Computed values

r²SCAN+rVV10 run on monoclinic Br6 Ga1 Ta1 (C2/m, No. 12) finished: electron effective mass along an axis tilted 2 degrees from [101] = 0.27 m_e, electron effective mass along [010] = 3.8 m_e, electron effective mass along an axis tilted 4 degrees from [10−1] = 4.5 m_e
r²SCAN+rVV10 run on tetragonal Hg2 Se1 Te1 (P-4m2, No. 115) finished: optical reflectivity R at 450 nm = 32 %, optical reflectivity R at 550 nm = 34 %, optical reflectivity R at 633 nm = 36 %, optical reflectivity R at 650 nm = 36 %
r²SCAN run on Fe2Ni5Rh (Pbam) finished: Fe-site V_zz = 1.43 ×10²¹ V/m², EFG asymmetry parameter η at the Fe site = 0.04, Rh-site V_zz = -1.44 ×10²¹ V/m², EFG asymmetry parameter η at the Rh site = 0.86
r²SCAN with spin–orbit coupling run on triclinic Ga4 O9 Sr3 (P-1, No. 2), valence-band holes (remark: The holes are so heavy that they may hop rather than move in bands, which the calculation assumes) finished: peak thermoelectric power factor per relaxation time at 300 K = 2.7 ×10¹⁰ W/(m K² s), peak thermoelectric power factor per relaxation time at 600 K = 3.5 ×10¹⁰ W/(m K² s), peak thermoelectric power factor per relaxation time at 900 K = 4.3 ×10¹⁰ W/(m K² s)
r²SCAN run on CaBe2Ge2-type HoIr2Si2 finished: worst-axis ρ_0λ = 42.8 ×10⁻¹⁶ Ω m²
r²SCAN+rVV10 run on C12H10Cl2NNaO5 (P-1) finished: bulk modulus B = 19 GPa
r²SCAN run on rhombohedral Ir3 Se8 (R-3, No. 148), Sn in dilute solid solution (remark: it replaces Se; with a chemical potential of -0.08 eV for the replaced atom) finished: solution energy referenced to the solute's elemental chemical potential = -1.05 eV
HSE06 run on K2SrCaF6 (P21/c) finished: calculated smallest valence-to-conduction band separation at the same k-point = 8.72 eV, bandgap calculated with spin–orbit coupling (SOC) = 8.70 eV
r²SCAN run on monoclinic Hf2 N6 Sc3 Ti1 (C2/m, No. 12) finished: CIELAB lightness L* = 71, CIELAB a* = 26, CIELAB b* = 50, metric chroma C*_ab = 57
r²SCAN+U run on NaCr2RhO8 (C2/m) finished: formation energy = -1.64 eV per atom
HISS+SOC run on monoclinic S4 Sc4 Se1 Te1 (C2/m, No. 12) finished: atomic volume = 23.9 Å3/atom
r²SCAN+rVV10 run on orthorhombic Cl1 Cs2 I3 Sn1 (Immm, No. 71) finished: Cl-site V_zz = 10.9 ×10²¹ V/m², EFG asymmetry parameter η at the Cl site = 0.12, Cl quadrupolar coupling magnitude = 21.5 MHz, maximum chlorine nuclear quadrupole resonance (NQR) frequency = 10.8 MHz
HSE06 run on hexagonal Ga2 Pd1 Pt1 Zr2 (P-6m2, No. 187) finished: calculated E_gap = 0.00 eV
HSE06 run on orthorhombic S3 Sc2 (Fddd, No. 70) finished: calculated E_gap = 1.99 eV [measured: optical gap = 2.53 eV (at an unstated temperature, by diffuse reflectance, on a powder)]
HSE06 run on MgHgS2 (P3m1) finished: mass density = 4.932 g/cm^3, average nearest-neighbour interatomic distance = 2.491 Å, cell parameter a = 4.112 Å, unit-cell edge length c = 19.93 Å, average Mg-site bond length (4 nearest neighbors) = 2.473 Å
r²SCAN run on tetragonal Dy1 Se2 (P4/nmm, No. 129) finished: shear modulus μ = 39.9 GPa, elastic modulus (E) = 103 GPa, ν = 0.30, mass density = 7.80 g/cm^3, bulk modulus of elasticity = 84.2 GPa, universal elastic anisotropy (A_U) = 0.24